Simulation summary

## MnCoAl2 (space group P4/mmm)
r²SCAN results
avg. on-site spring constant k of Mn: 145 N/m
avg. on-site spring constant k of Co: 185 N/m
avg. on-site spring constant k of Al: 162 N/m

## Ni6PtCu5 (space group Immm)
r2SCAN with spin–orbit coupling results
magnetocrystalline anisotropy energy per unit volume: 1.02 MJ/m³
E_MCA: 0.14 meV per magnetic atom
magnetic anisotropy field H_K: 9.6 T
κ (magnetic hardness): 4.23
theoretical (BH)_max: 14 kJ/m³
spin magnetization μ₀M: 0.27 T

## orthorhombic cesium sulphate (space group Pnma)
revTPSS results
volume: 21 Å³ per atom
experiment: volume 20.13 Å³/atom (diffraction)

## tetragonal SrRhCuSb2 (space group P4/nmm)
HSE06 results
calculated energy gap including spin-orbit interaction: 0.00 eV

## Ta3W(PO4)6 (space group R3), at 300 K
r2SCAN+U results
phonon frequency below which 50% of the heat is carried for a grain size of 100 nm: 46 cm-1

## orthorhombic silicon(IV) selenide (space group Ibam), at 6 GPa
DSH results
E_onset (α = 10 μm⁻¹): 3.871 eV
reflectance at 589 nm: 20.69 %
index of refraction n for 589 nm light: 2.669
optical constant k at λ = 589 nm: 0.000
index of refraction n for 193 nm light: 3.177
optical constant k at λ = 193 nm: 1.807

## monoclinic MnGa2MoO6 (space group C2/c)
r2SCAN+U results
bulk elastic modulus: 169 GPa

## orthorhombic RbCuCdF6 (space group Imma)
r²SCAN results
convex hull distance ΔE_hull: 6 meV atom⁻¹
energy of cohesion: 3.52 eV per atom
density ρ: 4.58 g cm⁻³

## tetragonal YInV2O8 (space group I-4m2)
r²SCAN results
static ε_r: 14

## tetragonal Mg3HfIr4 (space group P4/mmm)
r²SCAN results
average partial charge on magnesium by Bader partitioning: 1.62 e
average partial charge on hafnium by Bader partitioning: 1.80 e
average partial charge on iridium by Bader partitioning: -1.66 e

## half-Heusler ZrCoSb (space group F-43m), 121Sb Mössbauer spectrum
r²SCAN results
δ(Sb) relative to InSb: 2.84 mm/s
eQV_zz(Sb): 0.00 mm/s

## In2Ga2PSb3 (space group Cm), at 3 GPa
DD-RSH-CAM results
calculated energy gap: 0.9 eV

## triclinic C9H10O4 (space group P1)
r2SCAN+rVV10 results
VB1–VB2 splitting: 0.97 eV

## hexagonal Te2Se (space group P63mc), at 3 GPa
LDA results
calculated energy gap: 0.2 eV

## ScNi8In3 (space group P3m1)
r²SCAN results
mean atoms-in-molecules (AIM) basin volume for Sc: 10.3 Å3
mean atoms-in-molecules (AIM) basin volume for Ni: 12.8 Å3
mean atoms-in-molecules (AIM) basin volume for In: 16.3 Å3

## monoclinic BaScO(AsO4) (space group C2/c)
r²SCAN results
electron density-of-states effective mass: 0.55 m_e
effective density of states for electrons at T = 300 K: 1e+19 cm⁻³
energy distance from the lowest conduction band to the next: 1.11 eV
m_h: 1.5 m_e
hole DOS effective mass: 9.8 m_e
valence band effective density of states N_v at 300 K: 7.7e+20 cm⁻³